Formula & Symmetry & Case & measured & Theory & Remark & Result \\
\hline
LiAgO & I4/mmm & - & - & DFT-r2SCAN & - & theoretical Eg (direct) 2.06 eV \\
rhombohedral NaNbO2 & R3m & - & NaNbO2 (P63/mmc): volume 11.01 Å³/atom (diffraction) & DFT-r2SCAN & - & average volume per atom 11.0 Å3/atom \\
orthorhombic ordered Mg0.75Zn0.25O & Cmmm & - & - & DFT-r2SCAN & - & electron effective mass 0.33 m_e \\
trigonal Ba8O24Ta7 & P3m1 & - & - & DFT-r2SCAN & - & Bader volume averaged over Ba sites 22.0 Å³; Bader volume averaged over Ta sites 9.6 Å³; Bader volume averaged over O sites 13.4 Å³ \\
a-Si–Ti–O–N (30.6 at.% Si, 3.4 at.% Ti, 62 at.% O and 4 at.% N) & - & - & - & DFT-r2SCAN & a learned potential made the glass & per-atom formation energy -2.794 eV atom⁻¹ \\
PbBiTeI3 & P-4m2 & - & - & r2SCAN+rVV10 & - & total magnetic moment per atom 0.00 μB/atom \\
rhombohedral HfO3Sn & R3m & - & - & DFT-HSE06 & - & theoretical energy band gap 3.76 eV \\
tetragonal BiOCl & P4/nmm & - & BiOCl (P4/nmm): bulk modulus 54 GPa (nanostructure, high-pressure X-ray diffraction) & r2SCAN+rVV10 & - & pressure coefficient of the highest-frequency mode 1.3 cm-1/GPa; mode Grüneisen parameter γ of the highest optical phonon 0.14; minimum of −∂ln ωi/∂ln V over modes with ωi ≥ 50 cm-1 0.14; bulk modulus (K) 51 GPa \\
FrAcPo2 & R-3m & - & - & r2SCAN+rVV10 & - & theoretical energy band gap 1.91 eV \\
monoclinic Cu2PbS2Se & Cc & - & - & DFT-r2SCAN & - & frequency of the lowest Γ-point optical mode (negative values denote imaginary frequencies) 38.25 cm-1 \\
TiCuSn & P63/mmc & - & - & DFT-r2SCAN & - & unscreened intraband plasma energy 2.26 eV; lowest principal unscreened plasma frequency 1.52 eV; lowest plasmon energy 15.31 eV; percentage of solar radiation absorbed by an opaque slab 50 %; visible light transmittance of a 10 nm film 32 %; width of the energy range where the principal components of Re ε differ in sign 0.00 eV \\
AlC2Ta3 MAX phase & - & +1% [0001] uniaxial strain & - & DFT-r2SCAN & - & frequency of the lowest Γ-point optical mode (negative values denote imaginary frequencies) 48.85 cm-1 \\